Within r2SCAN+U, a random alloy of V0.5Cr0.5O2 (Cmmm) (remark: The cell didn't keep the structure that is given, since the atoms of one kind of site moved 0.22 Å together, so its values are those of a distorted form) is found to have a volume of 9.9 Å³/atom.
cubic Hf3Sn (Pm-3n, #223) was studied in PBEsol, where its volume equals 21.0 Å³/atom.
Within r²SCAN, trigonal Au6GaIn17Ni3 (P31m, #157) is found to have a volume of 21.9 Å³/atom.
monoclinic Al2CaO6Te (C2/c, #15) was studied in r²SCAN, where its volume equals 13.2 Å³/atom.
Within r2SCAN+U, monoclinic BaF7MoZn (P2_1/c, #14) is found to have a volume of 13.9 Å³/atom.
Within r²SCAN, tetragonal NiPdRhSn (I-4m2, #119) is found to have a volume of 14.8 Å³/atom.
Within r²SCAN, orthorhombic AsHO5Zn2 (Pnnm, #58) is found to have a volume of 11.9 Å³/atom. Measurements on it find a volume of 12.06 Å³/atom (diffraction).
tetragonal GaKMg2S4 (I-42m, #121) was studied in PBE0, where its volume equals 23.4 Å³/atom.